DFT results

ordered Mg0.75Zn0.25O (No. 139)
functional: a hybrid's calculation of manganese's light (HSE06 ΔSCF on r2SCAN+U's structure, scaled to measurement)
Mn²⁺ emission energy: 1.67 eV

thallium calcium bromide (No. 63)
functional: a hybrid's calculation of manganese's light (HSE06 ΔSCF on r2SCAN+U's structure, scaled to measurement)
Mn²⁺ emission energy: 2.141 eV

double perovskite AlCa2O6Ta, ion: Mn2+, site: Ca
functional: a hybrid's calculation of manganese's light (HSE06 ΔSCF on r2SCAN+U's structure, scaled to measurement)
Mn²⁺ emission energy: 2.028 eV

ordered Mg0.5Zn0.5F2 (No. 63)
functional: a hybrid's calculation of manganese's light (HSE06 ΔSCF on r2SCAN+U's structure, scaled to measurement)
Mn²⁺ emission energy: 2.27 eV

sodium magnesium fluoride (No. 63)
functional: a hybrid's calculation of manganese's light (HSE06 ΔSCF on r2SCAN+U's structure, scaled to measurement)
Mn²⁺ emission energy: 2.004 eV

Be2F6Mg (No. 15)
functional: a hybrid's calculation of manganese's light (HSE06 ΔSCF on r2SCAN+U's structure, scaled to measurement)
Mn²⁺ emission energy: 2.49 eV

AlLiMg4O8Zn2 (No. 139)
functional: a hybrid's calculation of manganese's light (HSE06 ΔSCF on r2SCAN+U's structure, scaled to measurement)
Mn²⁺ emission energy: 1.53 eV

Ca10AlTi8NbSi10O50 (P-1)
functional: a hybrid's calculation of manganese's light (HSE06 ΔSCF on r2SCAN+U's structure, scaled to measurement)
Mn²⁺ emission energy: 1.999 eV

Ca2HfO4 (No. 55), ion: Mn2+
functional: a hybrid's calculation of manganese's light (HSE06 ΔSCF on r2SCAN+U's structure, scaled to measurement)
Mn²⁺ emission energy: 1.6 eV